wurtzite AlSb (P63mc), -2.25% biaxial strain in the (0001) plane by HSE06 => calculated minimum vertical band gap 1.944 eV; vs observed: unstrained AlSb (F-43m): smallest direct gap = 2.3 eV (300 K)
La2Zn3Sn (#69) by r2SCAN => electric field gradient (EFG) V_zz at tin nuclei -3.32 ×10²¹ V/m², Sn quadrupolar asymmetry parameter η_Q 0.25
SrCaHf2O6 (#44) by r2SCAN => band center of the strongest IR absorption 264 cm^-1, absolute infrared intensity of the most intense band 1627 km/mol, total intensity of the IR-active modes 10966 km/mol, ω_LO,max 817 cm^-1
MgV5O10 (#1) by r2SCAN+U => elastic stiffness C44 88.0 GPa, elastic stiffness C55 82.0 GPa, elastic stiffness C66 71.5 GPa, elastic stiffness C14 -17.9 GPa, elastic stiffness C15 2.9 GPa, elastic stiffness C16 -30.5 GPa
URu2Si2 (#139) by HSE06 (remark: not the ground state; doubtful) => volume 16.4 Å³ per atom; vs observed: volume = 16.30 Å³/atom (diffraction)
Rb4Y3NpS8 (#166) by r2SCAN+rVV10 => 4p-projected electron count per Rb site in the occupied bands 6.0, rubidium 4p band centre (filled states only, valence band top at zero) -11.77 eV, 4d-projected electron count per Y site in the occupied bands 1.7, 6d-projected electron count per Np site in the occupied bands 1.9, 5f-projected electron count per Np site in the occupied bands 4.2, neptunium 5f band centre (filled states only, valence band top at zero) -0.44 eV
difluorochloronium hexafluoroarsenate (#15) by r2SCAN+rVV10 => elastic stiffness C46 -2.2 GPa
PdSn2 (#58) by PET-MAD-S 1.6 (machine-learned potential) => ΔH_f -0.30 eV atom⁻¹; vs observed: PdSn2 (I41/acd): formation enthalpy = -150 kJ/mol, or -0.518 eV per atom (at 300 K, by direct drop calorimetry)
Cs2SrPuO4 (#10) by r2SCAN+U => 5p-projected electron count per Cs site in the occupied bands 5.9, cesium 5p band centre (filled states only, valence band top at zero) -8.98 eV, 6d-projected electron count per Pu site in the occupied bands 1.5, plutonium 6d band centre (filled states only, valence band top at zero) -2.72 eV, 5f-projected electron count per Pu site in the occupied bands 4.8, plutonium 5f band centre (filled states only, valence band top at zero) -1.02 eV
Cu2ZnGeTe4 (I-4), Cu migration by the interstitial mechanism, path: the easiest by r2SCAN+rVV10 on a learned potential's paths => migration energy 0.17 eV
cristobalite-type boron arsenate, Fe_As by HSE06 (remark: further charges may be stable) => (2-/4-) defect level above the top of the valence band 6.33 eV, (2-/4-) defect level below the bottom of the conduction band 0.53 eV
wolframite-type nickel molybdate, Mo 3d5/2 level by r2SCAN+U => BE relative to the VBM 230.61 eV
CaGa2As2 (#194), S_As, in the growth that favours it most by r2SCAN with HSE06 band edges => defect formation energy with E_F halfway between the VBM and CBM 2.10 eV
InGa2N3 (#9) by r2SCAN (remark: signs depend on the cell's orientation) => EO coefficient r33 -1.50 pm/V, EO coefficient r11 0.83 pm/V, EO coefficient r62 -0.66 pm/V, EO coefficient r21 -0.64 pm/V, EO coefficient r13 0.50 pm/V, EO coefficient r51 0.47 pm/V
Ca2PdAuAl4 (Amm2), (010) surface, ending in Ca2PdAuAl4 over Ca2PdAuAl4 by r2SCAN => isotropic part of the surface stress tensor (positive for tension) 1.6 N/m
BaCa2Ge3O9 (#2) by r2SCAN shifted to the HSE06 gap => real part of the refractive index at 589 nm with the electric field 26° off the b axis 1.76, principal index of refraction at λ = 589 nm with vibration direction 8° from c 1.77, index of refraction at 589 nm along a principal axis tilted 20° from a 1.79
c-zirconium(IV) nitride (#220) by PET-OMat-S (machine-learned potential) => volume 11.2 Å³ per atom; vs observed: volume = 10.94 Å³/atom (diffraction)
Ni2Pt5Cu2 (#12) by r2SCAN+SOC => orbital moment μ_L of Cu for b-axis magnetisation -0.007 μB
titanium trichloride, isolated sheet, +4% uniaxial strain along a shortest lattice vector, other dimensions held by WC => net magnetic moment μ 0.25 μB/atom
(2 0 -1)-oriented Sr3AgSn3 surface (#12) by r2SCAN => surface energy per unit area 0.49 J/m²
LaRh3Sb (#63) by r2SCAN => calculated SOC-corrected band gap 0.00 eV
Cs3CdMn2Cl9 (P-3m1) by HSE06 => calculated energy band gap 4.10 eV
Cs4H3Br (#47) by PBEsol => ΔH_f -0.60 eV atom⁻¹
G-phase Sc6Ni16Si7 by r2SCAN => compression modulus 176 GPa